{"formula": "Na2LaO6I", "sg": "R-3", "case": "-1% (11-20) biaxial strain", "xc": "DFT-r2SCAN", "theoretical direct gap Eg,dir [eV]": 3.705}
{"formula": "titanium trisulfide (TiS3)", "sg": "P21/m", "case": "[100], [010] shear strain component = +5.4%", "xc": "LC-ωPBE", "theoretical direct gap Eg,dir [eV]": 5.662, "observed": "unstrained TiS3 (P21/m): band gap 0.9 eV (77 K, photocurrent spectroscopy)"}
{"formula": "Ta2W2MoS10", "sg": "Cm", "case": "two-dimensional structure, N = 2 layers", "xc": "HISS", "remark": "doubtful", "theoretical direct gap Eg,dir [eV]": 0.468}
{"formula": "NaBiSn2O6", "sg": "C2/m", "xc": "ωB97X", "theoretical direct gap Eg,dir [eV]": 8.221}
{"formula": "Mg2SeTe", "sg": "R-3m", "xc": "DFT-HSE06", "theoretical direct gap Eg,dir [eV]": 2.079}
{"formula": "magnesium orthosilicate (Mg2SiO4)", "sg": "Fd-3m", "xc": "CAM-B3LYP", "theoretical direct gap Eg,dir [eV]": 10.45, "observed": "Mg2SiO4 (forsterite, Pnma): band gap 8.7 eV (300 K, normal-incidence specular reflectance)"}
{"formula": "Ge2Si", "sg": "Imm2", "case": "uniaxial [001] strain of -3%", "xc": "TM", "remark": "doubtful: the cell isn't fully relaxed", "theoretical direct gap Eg,dir [eV]": 0.876}
{"formula": "magnesium boron nitride (Mg3BN3)", "sg": "P4/mmm", "xc": "TPSS", "theoretical direct gap Eg,dir [eV]": 0.405}
{"formula": "CaMg2P2", "sg": "P-3m1", "case": "uniaxial [0001] strain of -2.4%", "xc": "DFT-HSE06", "theoretical direct gap Eg,dir [eV]": 3.190}
{"formula": "InAl4P5", "sg": "Imm2", "case": "[100], [001] shear strain component = +4.5%", "xc": "GW (G0W0 from r²SCAN)", "theoretical direct gap Eg,dir [eV]": 2.201}
{"formula": "MgZnPb2Br8", "sg": "C2/m", "case": "uniaxial [010] strain of -1.5%", "xc": "rVV10", "theoretical direct gap Eg,dir [eV]": 2.750}
{"formula": "SnWMoS6", "sg": "Cm", "case": "uniaxial strain ∥ [010]: +2%, transverse dimensions constant", "xc": "r²SCAN+D3(BJ)", "theoretical direct gap Eg,dir [eV]": 0.591}